Calculated properties

Calculations on CoAgCl3 (C2221) with r²SCAN+rVV10 yield an enthalpy of formation of -0.84 eV per atom.

With PBE+D3(BJ), we obtain for a freestanding sheet of InBiSe2Te (R3m) (2 ML) a cleavage energy Ecl of 0.40 J m⁻².

Calculations on wurtzite BP (P63mc) (at 6 GPa) with PET-OMat-S+D3(BJ) (machine-learned potential) (remark: without LO-TO splitting) yield a highest-frequency Γ mode without LO–TO splitting of 845 cm^-1. Experimentally, BP (zinc blende, F-43m) at ambient pressure has a highest zone-centre phonon of 794 cm⁻¹ (300 K, Raman scattering).

Calculations on aluminium (Al) (Fm-3m) with GGA-PBEsol yield a transverse acoustic velocity vT in polycrystalline form of 3.355 km s⁻¹ and a Debye temperature (elastic) of 443.1 K. Experimentally, it has a transverse speed of sound of 3.13 km/s and a Debye temperature of 385 K (calorimetric, fit at T near theta/2).

With r²SCAN, we obtain for NiLiCl3 (R3c) a largest atomic magnetic moment of 1.57 μB, a spontaneous magnetization of 0.00 T and an energy gain of the FM state over the most stable alternative spin configuration of -69 meV per magnetic atom.

With r²SCAN+rVV10, harmonic, we obtain for palladium dibromide (PdBr2) (Pnnm) a min. optical phonon freq. at Γ (DFT-r2SCAN, neg. if imag.) of 29 cm^-1, a frequency of the top phonon branch at Γ at the r2SCAN level, ignoring LO-TO splitting of 255 cm^-1, a lowest cell-doubling phonon frequency (r2SCAN, negative if imaginary) of 11 cm^-1, a r2SCAN imaginary soft-mode frequency (most negative value, 0 if none) of 0 cm^-1, a highest phonon frequency calculated with r2SCAN of 266 cm^-1 and an avg. phonon freq. (DFT, r2SCAN) of 135 cm^-1.

Calculations on SnThF8 (Pm) with HSE yield a theoretical smallest direct gap of 6.58 eV.

With PET-MAD-S 1.6+D3(BJ) (machine-learned potential), we obtain for a sheet of WS2 (P63/mmc) (2 layers) a cleavage energy Ecl of 0.51 J m⁻².

Calculations on MnZr2 (I4/mcm) with GGA-PBE yield a net magnetization of 0.00 μB/atom.

Calculations on eldfellite (sodium ferric sulfate) with r²SCAN+U yield a volume of 12.3 Å^3/atom.

With r²SCAN, we obtain for Fe3MnY4O12 (P21/c) an enthalpy of formation of -2.86 eV per atom.

Calculations on Bi2OTe2 (P4/nmm) (lattice fixed to that of Bi2OSe2) with PBE+D3(BJ) yield a theoretical VBM–CBM gap of 0.43 eV.

With PET-OMAD-S (machine-learned potential), we obtain for TaNb3 (Fm-3m) an isotropic shear modulus μ (Hill approximation) of 20.84 GPa, an isotropic Young's modulus in the Voigt–Reuss–Hill (VRH) scheme of 59.81 GPa, a largest normal-mode wavenumber at the simulation cell's Brillouin-zone center of 206.2 cm^-1, a mixing energy relative to Nb and Ta in the Im-3m structure of 4.155 meV per atom, a Poisson's ratio (Voigt–Reuss–Hill average) of 0.435 and a longitudinal acoustic velocity (polycrystalline average) of 4.087 km s⁻¹.

Calculations on titanium dihydride (TiH2) (P63/mmc) with r²SCAN yield a ρ of 3.86 g cm⁻³, an energy above the convex hull of competing phases of 56 meV per atom, an energy of cohesion of 3.61 eV per atom and a N(EF) of 0.25 per eV per atom. In experiments on TiH2 (phase not stated), the density is 3.75 g/cm³ (298 K) and the cohesive energy is 3.59 eV per atom.

Calculations on ZnSr2N2 (I4/mmm) with GGA-PBEsol (remark: without LO-TO splitting) yield a highest-frequency Γ mode without LO–TO splitting of 661 cm^-1.

Calculations on Mn2La2SiO7 (P-421m) (double counting: following, kelvin: 600) with PBEsol+DMFT at 600 K, paramagnetic yield a DMFT bandgap Eg in the PM phase of 3.4 eV, a maximum single-axis long-lived local moment of the paramagnetic phase from DMFT of 4.8 μB and a largest instantaneous local magnetic moment along one axis from DMFT of 4.78 μB.

Calculations on MnRb2Cl6 (Fm-3m) with r²SCAN with spin-orbit coupling in second variation yield a r2SCAN orbital moment on the atom with the largest magnetic moment of 0.000 μB.

Calculations on HgBa (R-3m) with PET-OMAD-S (machine-learned potential) yield an isotropic shear modulus μ (Hill approximation) of 14.08 GPa, an isotropic Young's modulus in the Voigt–Reuss–Hill (VRH) scheme of 35.94 GPa, an elastic stiffness c11 of 46.66 GPa, an elastic stiffness c12 of 17.51 GPa, an elastic stiffness c13 of 16.00 GPa and an elastic stiffness c33 of 48.24 GPa.

With r²SCAN, we obtain for Pt5Pd3 (Cmcm) (non-spin-polarized) an enthalpy of formation of 0.02 eV per atom.

With r²SCAN, we obtain for RuRh2Ge2 (P-3m1) a volume of 15.0 Å^3/atom.

With GGA-PBEsol, we obtain for TiTaSi (P3m1) a density of states N(E) averaged over approximately EF ± 0.2 eV of 0.868 states/eV per atom, a mean Fermi speed of 3.176 10⁵ m/s, a direction-averaged ωp of 4.176 eV, a bare in-plane plasma frequency ωp,ab of 4.933 eV, a Drude plasma energy ħω_p along the c axis of 1.909 eV and a ρ0λ averaged over transport directions of 10.97 10⁻¹⁶ Ω m².

Calculations on BiSrNa (P63/mmc) with r²SCAN+rVV10 yield an enthalpy of formation of -0.85 eV per atom.

Calculations on indium(III) fluoride (InF3) (R-3c) with GGA-PBEsol yield a volume of 15.2 Å^3/atom. Experimentally, InF3 (R-3c) has a volume of 15.19 Å³/atom (diffraction).

Calculations on C6O2Cl6 (P-1) with r²SCAN+D4 yield a volume of 18.6 Å^3/atom.